{"compound": "calcium platinum silicide (Ca2Pt3Si5)", "space_group": "#72", "method": "DFT-r2SCAN", "bulk modulus [GPa]": 132}
{"compound": "CdAl4As4Se", "space_group": "#160", "method": "r²SCAN+rVV10", "bulk modulus [GPa]": 72}
{"compound": "Ca4Bi6O13", "space_group": "Amm2", "method": "DFT-r2SCAN", "bulk modulus [GPa]": 64}
{"compound": "aluminum tungsten oxide (Al2WO6)", "space_group": "#162", "method": "DFT-r2SCAN", "bulk modulus [GPa]": 270}
{"compound": "intermetallic YTi4Co5", "space_group": "#123", "method": "DFT-r2SCAN", "bulk modulus [GPa]": 138}
{"compound": "Ge2H6O2Se", "space_group": "#63", "method": "rVV10", "bulk modulus [GPa]": 13}
{"compound": "RbCuMgS2", "space_group": "Cmme", "method": "DFT-PBEsol", "bulk modulus [GPa]": 26}
{"compound": "zinc cobalt oxide (ZnCo2O4)", "space_group": "#227", "method": "r²SCAN+U+rVV10", "bulk modulus [GPa]": 235}
{"compound": "intermetallic Zr6InGa", "space_group": "#123", "method": "DFT-r2SCAN", "bulk modulus [GPa]": 102}
{"compound": "C12H14N6O", "space_group": "#9", "method": "r²SCAN+rVV10", "bulk modulus [GPa]": 12}
{"compound": "lithium zirconium titanium germanide (LiZr4TiGe4)", "space_group": "#83", "method": "DFT-PBEsol", "bulk modulus [GPa]": 122}
{"compound": "intermetallic Ba2AgZn", "space_group": "#123", "method": "DFT-r2SCAN", "bulk modulus [GPa]": 24}
{"compound": "CuIn2AsS2", "space_group": "#119", "method": "PET-OMat-S (machine-learned potential)", "bulk modulus [GPa]": 57}
{"compound": "barium hafnium selenide (Ba2Hf3Se8)", "space_group": "#12", "method": "r²SCAN+rVV10", "bulk modulus [GPa]": 46}
{"compound": "BaZnAsF", "space_group": "#129", "method": "DFT-PBEsol", "bulk modulus [GPa]": 56, "experiment": "bulk modulus = 56 GPa (powder, synchrotron XRD in a diamond anvil cell to 17.5 GPa)"}
{"compound": "Zr4PtCu", "space_group": "I422", "method": "MACE-MPA-0 (machine-learned potential)", "bulk modulus [GPa]": 120}